DFT results

* CaGeO3 [Imma]: HSE06 theoretical smallest direct gap 3.67 eV, calculated density 5.17 g/cm^3, E_compound − E_competing phases 103 meV/atom; vs measured: CaGeO3 (perovskite, Pnma): density = 5.17 g/cm³
* Sr3P4 [#43]: LAK theoretical minimum vertical band gap 1.447 eV
* CsZnAs [Cmce]: r2SCAN+rVV10 net magnetization 0.00 μB per atom
* RbCoF4 [#14]: r2SCAN+U theoretical smallest direct gap 2.62 eV
* MnTa2O6 [#12]: PBE average volume per atom 13.0 Å^3/atom; vs measured: MnTa2O6 (Pbcn): volume = 11.71 Å³/atom (diffraction)
* TiTe [P4/nmm]: r2SCAN average volume per atom 30.6 Å^3/atom; vs measured: TiTe (P63/mmc): volume = 20.34 Å³/atom (diffraction)
* RbKPtC2 [P-3m1]: r2SCAN+rVV10 formation energy per atom -0.13 eV atom⁻¹
* AlB2N2P [#119]: PBE harmonic average of the effective mass of holes over crystal directions 0.383 m₀